{"compound": "RbKTl2Cl4", "space_group": "P2/m", "method": "PET-MAD-S 1.6 (machine-learned potential)", "volume [Å3/atom]": 33.5}
{"compound": "Hf2IrSi2", "space_group": "#71", "method": "PBEsol", "volume [Å3/atom]": 16.0}
{"compound": "Ba2HfO4", "space_group": "#139", "method": "r²SCAN", "volume [Å3/atom]": 16.7}
{"compound": "Tm3U2O10", "space_group": "#12", "method": "r2SCAN+U", "volume [Å3/atom]": 12.2}
{"compound": "Ni4Rh3B4", "space_group": "Immm", "method": "r²SCAN", "volume [Å3/atom]": 9.6}
{"compound": "InBr", "space_group": "Cmcm", "experimental value": "volume 32.67 Å³/atom (diffraction)", "method": "PBEsol", "volume [Å3/atom]": 30.0}
{"compound": "TlAg6V5F36", "space_group": "C2/m", "method": "r²SCAN", "volume [Å3/atom]": 15.3}
{"compound": "copper niobate", "space_group": "#2", "experimental value": "CuNb2O6 (Pbcn): volume 11.26 Å³/atom (diffraction)", "method": "r2SCAN+U", "volume [Å3/atom]": 12.4}
{"compound": "Li2CdThTe4", "space_group": "#10", "method": "HSE06", "volume [Å3/atom]": 29.0}
{"compound": "Cs3Re3S4I4", "space_group": "#225", "experimental value": "volume 35.50 Å³/atom (diffraction)", "method": "r2SCAN+rVV10", "volume [Å3/atom]": 35.2}
{"compound": "YAg3Ni4O12", "space_group": "Im-3", "method": "r2SCAN+U", "volume [Å3/atom]": 10.0}
{"compound": "ZnNi4O5", "space_group": "#12", "method": "r2SCAN+U", "volume [Å3/atom]": 9.3}
{"compound": "Sc2TeSe2", "space_group": "Immm", "method": "r²SCAN", "volume [Å3/atom]": 27.0}
{"compound": "wolframite nickel tungstate", "experimental value": "volume 10.65 Å³/atom (diffraction)", "method": "PET-OMat-S (machine-learned potential)", "volume [Å3/atom]": 11.2}
{"compound": "CaYS2", "space_group": "#123", "method": "HSE06", "volume [Å3/atom]": 21.6}
{"compound": "BaGeN2", "space_group": "#122", "method": "r²SCAN", "volume [Å3/atom]": 15.8}
{"compound": "Ca2SOCl2", "space_group": "#5", "method": "rev-vdW-DF2", "volume [Å3/atom]": 22.5}
{"compound": "PuCo2B2", "space_group": "I4/mmm", "method": "r²SCAN", "volume [Å3/atom]": 12.0}
{"compound": "SrLaAlGeO6", "space_group": "#216", "method": "r²SCAN", "volume [Å3/atom]": 10.9}
{"compound": "ScAg2", "space_group": "#139", "method": "BEEF-vdW", "volume [Å3/atom]": 19.5}
{"compound": "GdIr3B2", "space_group": "#191", "method": "r²SCAN", "volume [Å3/atom]": 13.4}
{"compound": "Rh2SiSe5", "space_group": "#58", "method": "r2SCAN+rVV10", "volume [Å3/atom]": 20.5}
{"compound": "Au2CuPd2Sn", "space_group": "R3m", "method": "PET-MAD-S 1.6 (machine-learned potential)", "volume [Å3/atom]": 17.5}
{"compound": "Sc3CI5", "space_group": "#2", "method": "r2SCAN+rVV10", "volume [Å3/atom]": 30.0}
{"compound": "PuPS4", "space_group": "#2", "method": "r2SCAN+rVV10", "volume [Å3/atom]": 24.1}
{"compound": "Mn2NiIn3", "space_group": "#123", "system": "under biaxial strain of +3% in the (110) plane", "method": "SevenNet-0 (machine-learned potential)", "volume [Å3/atom]": 17.7}
{"compound": "WSi4C5", "space_group": "#160", "method": "r²SCAN", "volume [Å3/atom]": 10.9}
{"compound": "Y4MgZnAl2", "space_group": "#166", "method": "r²SCAN", "volume [Å3/atom]": 24.0}
{"compound": "LiCaCl3", "space_group": "R3c", "method": "PBEsol", "volume [Å3/atom]": 22.6}
{"compound": "PdPt2AgO6", "space_group": "#65", "system": "under biaxial strain of +1.6% in the (001) plane", "method": "PBEsol", "volume [Å3/atom]": 11.7}
{"compound": "SnPb3Ge4", "space_group": "#156", "method": "r²SCAN", "volume [Å3/atom]": 31.0}
{"compound": "Na2Sr2USe6", "space_group": "#12", "method": "r2SCAN+rVV10", "volume [Å3/atom]": 29.1}